Computed values

## SrLa$_{2}$H$_{8}$ (Immm)
r2SCAN meta-GGA results
La 5d orbital occupancy per atom: 1.9
mean energy of the filled lanthanum 5d states measured from the valence band edge: -2.74 eV
La 4f orbital occupancy per atom: 0.2
mean energy of the filled lanthanum 4f states measured from the valence band edge: -1.66 eV
H 1s orbital occupancy per atom: 1.2
mean energy of the filled hydrogen 1s states measured from the valence band edge: -2.57 eV

## Li2ZrP2 (P-3m1)
r2SCAN meta-GGA results
calculated bandgap: 0.00 eV

## Th$_{3}$N$_{4}$ (R$\bar{3}$m)
BLYP results
calculated bandgap: 1.65 eV
measured: band gap = 1.7 eV

## CsLi$_{2}$BiBr$_{6}$ (R$\bar{3}$), +1% biaxial strain in the (10-10) plane
HSE06 hybrid DFT results
calculated bandgap: 4.24 eV

## non-crystalline Ge–Sb–Te (39 at.% Ge, 16 at.% Sb and 45 at.% Te)
r2SCAN with HSE06's shift results
remark: a learned potential made the glass
refractive index at 1550 nm: 4.870

## InS (R3m), holes
r2SCAN + spin-orbit coupling results
thermopower at 900 K for a doping level of 1e+18 cm⁻³: 609 μV K⁻¹
thermopower at 900 K for a doping level of 1e+19 cm⁻³: 412 μV K⁻¹
thermopower at 900 K for a doping level of 1e+20 cm⁻³: 221 μV K⁻¹
thermopower at 900 K for a doping level of 1e+21 cm⁻³: 74 μV K⁻¹

## BaCuAs (P-6m2)
r2SCAN+rVV10 and r2SCAN results
largest squared electromechanical coupling factor for thickness-shear vibration: 1.2 %
thin-film piezo coefficient e31f (max.): 0.39 C/m²
maximum energy harvesting figure of merit: 0.88 GPa

## YPdSn (Pnma), (001) face, top layer PdSn, then Y
r2SCAN meta-GGA results
surface energy per unit area: 1.45 J m⁻²